Computed values

crystal	symmetry	system	expt.	functional	remark	highest Γ-point phonon frequency [cm^-1]
rhombohedral AuHf₂C	R3m, rhombohedral	-	-	PET-OMAD-S (machine-learned potential)	without LO-TO splitting	589
trigonal MgRaPH	P3m1, trigonal	+1% (0001) biaxial strain, out-of-plane dimension fixed	-	PET-MAD-S 1.6+D3(BJ) (machine-learned potential)	without LO-TO splitting	1033
BiInS3	P21/m	-	-	r2SCAN+rVV10	without LO-TO splitting	309
tetragonal Zn₂Co₃Hf	P4/mmm, tetragonal	-	-	DFT-PBEsol	without LO-TO splitting	248
tetragonal In₂LaBa	P4/mmm, tetragonal	-	-	DFT-PBEsol	without LO-TO splitting	105
rhombohedral Na₂CsAs	R-3m, rhombohedral	-	-	AM05	without LO-TO splitting	199
Cr7Ge	Pm-3	-0.5% biaxial strain in the (001) plane	-	DFT-r2SCAN	without LO-TO splitting	335
monoclinic ordered Sn₀.₅Si₁.₅GeC	Cm, monoclinic	-	-	PET-OMat-S (machine-learned potential)	without LO-TO splitting	751
tetragonal AlCa₂Sr	P4mm, tetragonal	-	-	PET-OMAD-S (machine-learned potential)	without LO-TO splitting	202
ZrZnGa	C2/m	-	-	DFT-PBEsol	without LO-TO splitting	258
orthorhombic HgCd₂O₃	Imm2, orthorhombic	-	-	MACE-MPA-0 (machine-learned potential)	without LO-TO splitting	427
ScMnNi4	F-43m	-	-	DFT-HSE06	without LO-TO splitting	355
delafossite InCuO₂	-	shear strain of +3.6% between the [11-20] and [1-100] directions	unstrained InCuO2 (3-layer polytype, R-3m): highest zone-centre phonon 678 cm⁻¹ (powder, Raman)	PBEsol+D3(BJ)	without LO-TO splitting	672
orthorhombic CrGaF₅	Immm, orthorhombic	-	-	r2SCAN+U	has imaginary modes; without LO-TO splitting	616
cubic ZnAuPdSc	F-43m, cubic	-	-	DFT-PBEsol	without LO-TO splitting	230
Cd2Hg2ZnS5	R3m	-	-	Stillinger-Weber (force field)	without LO-TO splitting	441
orthorhombic NaKTe	Pnma, orthorhombic	-	-	r2SCAN+rVV10	without LO-TO splitting	180
rhombohedral ordered AgTa₀.₅Nb₀.₅O₃	R3, rhombohedral	-	-	DFT-HSE06	without LO-TO splitting	930
monoclinic CdPbSrO₂Br₂	Cm, monoclinic	constrained to the BaPbCdO₂Br₂ lattice	-	DFT-PBEsol	without LO-TO splitting	496
tetragonal ZrO₂	P4₂/nmc, tetragonal	shear strain of +4.5% between the [100] and [001] directions	unstrained ZrO2 (tetragonal, P42/nmc): highest zone-centre phonon 648 cm⁻¹ (powder, Raman spectroscopy)	DFT-PBEsol	without LO-TO splitting	641
tetragonal PdMn₂Sc₃	P4/mmm, tetragonal	-	-	SevenNet-0 (machine-learned potential)	doubtful: it relaxed to a cell whose proportions differ from the given one's by over 8%; without LO-TO splitting	210
tetragonal ordered Mg₀.₂Cd₀.₈O	I-4, tetragonal	under uniaxial strain of -0.75% in the [001] direction	-	MACE-MPA-0 (machine-learned potential)	without LO-TO splitting	477
tetragonal ordered Mg₀.₂₅Cd₀.₅Hg₀.₂₅Te	P-42m, tetragonal	pressurized to 3 GPa	-	MACE-MPA-0 (machine-learned potential)	without LO-TO splitting	249
SrAu2(SO4)4	Fddd	-	-	DFT-r2SCAN	without LO-TO splitting	1376